DFT results

KFe2IO6 in R3; r2SCAN; mean atomic volume: 13.1 A^3/atom
wurtzite CdS in P63mc; MACE-MPA-0 (machine-learned potential); mean atomic volume: 26.3 A^3/atom [measured: volume = 25.12 Å³/atom (diffraction)]
ZrTeHBr in R3m, rhombohedral; rVV10; mean atomic volume: 21.6 A^3/atom
RuIr$_{2}$ in P$\bar{3}$m1, trigonal; r2SCAN; mean atomic volume: 14.0 A^3/atom
fergusonite yttrium niobate in C2/c, monoclinic; r2SCAN; mean atomic volume: 12.3 A^3/atom [measured: volume = 12.22 Å³/atom (diffraction)]
KYSe2 in C2/m; LDA; mean atomic volume: 27.5 A^3/atom
trinickel silicide in P6$_{3}$/mmc, hexagonal; BEEF-vdW; mean atomic volume: 10.9 A^3/atom
ErPdBi in F$\bar{4}$3m, cubic; HSE06+D3; mean atomic volume: 23.0 A^3/atom
Hf$_{3}$Ta$_{2}$WN$_{6}$ in P3m1, trigonal; r2SCAN; mean atomic volume: 11.0 A^3/atom
L12 Pd3Sn in Pm-3m; PBEsol; mean atomic volume: 15.7 A^3/atom [measured: volume = 15.71 Å³/atom (diffraction)]
Mg3HgZn2S6 in P1, Cm order with 40% unlike pairs; PET-MAD-S 1.6 (machine-learned potential); mean atomic volume: 22.2 A^3/atom
BaB$_{4}$O$_{6}$F$_{2}$ in P2$_{1}$/c, monoclinic; r2SCAN; mean atomic volume: 11.2 A^3/atom
Bi2O2Te in I4/mmm; TPSS; mean atomic volume: 20.3 A^3/atom
Ir$_{2}$Co$_{8}$NiRh in C2, monoclinic; PET-OMat-S (machine-learned potential); mean atomic volume: 11.9 A^3/atom
CaCoRuGe$_{2}$ in I$\bar{4}$m2, tetragonal, +0.8% strain applied along the [001] axis; r2SCAN; mean atomic volume: 17.2 A^3/atom
Sr$_{2}$ScPd$_{3}$As$_{4}$ in P$\bar{4}$m2, tetragonal; r2SCAN; mean atomic volume: 20.9 A^3/atom
Mg$_{5}$PbSSe$_{5}$ in R3, rhombohedral; PET-MAD-S 1.6 (machine-learned potential); mean atomic volume: 27.3 A^3/atom
CaFAt in P4/nmm, tetragonal; HSE06+D3; mean atomic volume: 26.1 A^3/atom
palmierite-type Ba3Nb2O8 in R-3m; r2SCAN; mean atomic volume: 17.4 A^3/atom [measured: volume = 17.29 Å³/atom (diffraction)]
CoNi$_{7}$B$_{4}$ in Amm2, orthorhombic; PBEsol; mean atomic volume: 8.5 A^3/atom
pentalithium aluminate in Pbca, orthorhombic; r2SCAN; mean atomic volume: 9.2 A^3/atom [measured: Li5AlO4 (Pmmn): volume = 9.36 Å³/atom (diffraction)]
KNiTiS$_{3}$ in P2$_{1}$/m, monoclinic; r2SCAN; mean atomic volume: 20.4 A^3/atom
MgH2P2O7 in C2/c; r2SCAN; mean atomic volume: 10.1 A^3/atom
Ir$_{3}$Pt$_{2}$Ni in C2/m, monoclinic; MACE-MPA-0 (machine-learned potential); mean atomic volume: 14.3 A^3/atom
Bi2CuFeO6 in R3; r2SCANh; mean atomic volume: 12.0 A^3/atom
Zr$_{3}$Ru$_{4}$Zn in R$\bar{3}$m, rhombohedral; r2SCAN; mean atomic volume: 16.3 A^3/atom
CaPt$_{2}$Si$_{4}$ in Pnma, orthorhombic; r2SCAN; mean atomic volume: 16.1 A^3/atom
ScHf$_{2}$Ir$_{2}$PtSb$_{3}$ in P3m1, trigonal; r2SCAN; mean atomic volume: 21.0 A^3/atom
KGaAl$_{2}$I$_{8}$ in P$\bar{3}$, trigonal; r2SCAN+rVV10; mean atomic volume: 41.5 A^3/atom
Ba$_{2}$Pt$_{4}$AuGe$_{3}$ in P$\bar{4}$m2, tetragonal; r2SCAN; mean atomic volume: 21.3 A^3/atom
Mn2Ge in P-62m; r2SCAN; mean atomic volume: 14.1 A^3/atom
Y$_{2}$Na$_{2}$S$_{2}$TeSe in Amm2, orthorhombic; MACE-MPA-0 (machine-learned potential); mean atomic volume: 25.5 A^3/atom